Calculated properties

Formula & Space group & System & experiment & Functional & Remark & Result \\
\hline
ordered Ga₀.₂₅Al₀.₇₅N & P4̄3m, cubic & Hᵢ center, in the growth that favours it most & - & r2SCAN with HSE06 band edges & - & formation energy with Fermi level in mid gap 1.98 eV \\
intermetallic Ti₃NbAl₂ & P3̄m1, trigonal & - & - & r2SCAN & - & plasma frequency 2.88 eV; rms Fermi velocity 2.24 ×10⁵ m/s; resistivity times mean free path 14.5 ×10⁻¹⁶ Ω m²; lowest plasma frequency 2.65 eV; highest plasma frequency 3.28 eV; resistivity times mean free path along best axis 11.4 ×10⁻¹⁶ Ω m² \\
HfNbSnS₆ (hafnium niobium tin sulfide) & Cm, monoclinic & - & - & LDA & doubtful: it includes the strain energy of another functional's geometry & energy of formation -1.24 eV/atom \\
intermetallic Ni₇Zn₂Ga₃ & Fmmm, orthorhombic & - & - & r2SCAN & - & permittivity at 633 nm (ε1) -8.5; permittivity at 633 nm (ε2) 15 \\
I-42d AgAlSe2(110) on Pnma LaAsTe(001) & - & - & - & r2SCAN+rVV10 with HSE06 band edges & - & valence offset (film less substrate) -1.12 eV; conduction offset (film less substrate) 0.74 eV \\
Ar (111) on top of MgF₂ (100), lattice match 2 & - & - & - & r2SCAN+rVV10 with HSE06 band edges & - & valence offset (film less substrate) 0.596 eV; conduction offset (film less substrate) 1.38 eV \\
Rh2O3(II)-type indium oxide & - & +3% biaxial strain in the (010) plane, other dimensions held & - & r2SCAN & - & lowest optical phonon at the zone centre (negative if imaginary) 92.25 cm⁻¹ \\
ZnNi₂O₄ (zinc nickel oxide) & Cm, monoclinic & - & - & HSE06 & - & calculated least direct gap 1.40 eV \\
Mg₂VN₃ (magnesium vanadium nitride) & Cmc2₁, orthorhombic & - & - & r2SCAN & signs depend on the cell's orientation & second-harmonic coefficient (d33) -25.4 pm/V; second-harmonic coefficient (d32) 10.9 pm/V; second-harmonic coefficient (d31) 7.77 pm/V \\
intermetallic YZrAu₂ & Amm2, orthorhombic & - & - & r2SCAN & - & states at the Fermi level 0.71 per eV per atom \\
L12 CrPt₃ & Pm3̄m, cubic & -1.5% biaxial strain in the (001) plane & unstrained CrPt3 (Pm-3m): ordered moment 2.88 μB (for Cr, polarized neutron diffraction) & BEEF-vdW & - & density of states within about 0.2 eV of the Fermi level 1.323 states/eV per atom; spin polarisation near the Fermi level 54.44 %; largest spin moment on one atom 2.842 μB; energy relative to the unstrained cell 6.259 meV/atom; mean in-plane stress, positive in tension -4.503 GPa \\
intermetallic YMn₂Ga₅ & I4/mmm, tetragonal & - & - & r2SCAN & - & field gradient Vzz (Y) 2.58 ×10²¹ V/m²; field gradient's asymmetry (Y) 0.00; field gradient Vzz (Mn) 2.68 ×10²¹ V/m²; field gradient's asymmetry (Mn) 0.00; quadrupole coupling size (Mn) 21.4 MHz; highest NQR line (Mn) 6.42 MHz \\